DFT results

Ni₃B (trinickel boride) (space group No. 121) / MACE-MPA-0 (machine-learned potential) (remark: without LO-TO splitting) / maximum zone-center phonon frequency (no LO-TO splitting): 505 cm^-1
monoclinic NbSb₂(001)/tetragonal BaMoO₄(101) Schottky contact, coincidence cell 2 / r²SCAN+rVV10 with HSE06 band edges (remark: this method failed a lab check: a barrier's change between two metals on one substrate) / electron injection barrier: 0.619 eV / hole injection barrier: 4.91 eV
Rb₃B₁₂H₁₂Cl (space group No. 166) / DFT-r2SCAN / shear elastic modulus: 11.6 GPa / Young modulus: 28.6 GPa / Poisson's ratio: 0.23 / D_calc: 2.17 g/cm³ / B: 17.6 GPa / AU: 0.22
CdHgMg₂S₄ (space group No. 121), CB electrons / HSE06+SOC / S (300 K, doping 1e+18 cm⁻³): -301 uV/K / S (300 K, doping 1e+19 cm⁻³): -126 uV/K / S (300 K, doping 1e+20 cm⁻³): -33 uV/K
Rh₂ZnSe₄ (space group No. 227) / DFT-r2SCAN / mean energy of the longitudinal polar phonons: 19 meV
RbNbO₃ (rubidium niobate) (space group No. 99) / DFT-r2SCAN (remark: without LO-TO splitting) / maximum zone-center phonon frequency (no LO-TO splitting): 854 cm^-1
B2 RuAl (space group Pm-3m) / DFT-r2SCAN / V/N: 13.3 Å³ per atom; vs experimental value: volume = 13.39 Å³/atom (diffraction)
SrCaPtCu (space group F-43m), on the lattice of SrCaPtAu / DFT-r2SCAN / lowest zone-centre optic mode frequency (negative when imaginary): 52.25 cm^-1